Computed values

Calculations on AlTaO4 (space group I41md) with hybrid DFT (HSE06) yield a calculated smallest direct gap of 4.35 eV, a calculated electronic band gap E_g with SOC included of 4.34 eV, a crystal density of 7.32 g cm⁻³ and an energy relative to competing phases of 51 meV atom⁻¹. As measured, AlTaO4 (alumotantite, Pbcn) has a density of 7.47 g/cm³.

Calculations on Cs3LaBi2 (space group Ibam, #72) with hybrid DFT (HSE06) yield a calculated smallest direct gap of 1.09 eV.

With hybrid DFT (HSE06), we obtain for silver gallium telluride (AgGaTe2) (space group Pna2_1, #33) a calculated smallest direct gap of 1.29 eV. Measurements on AgGaTe2 (I-42d) find a band gap of 1.32 eV.

With DFT (r2SCAN), we obtain for tantalum dioxyfluoride (TaO2F) (space group P4/mmm, #123) a calculated smallest direct gap of 3.01 eV. Experiment gives TaO2F (perovskite-type with empty A site, Pm-3m) a band gap of 4.1 eV (powder, diffuse reflectance).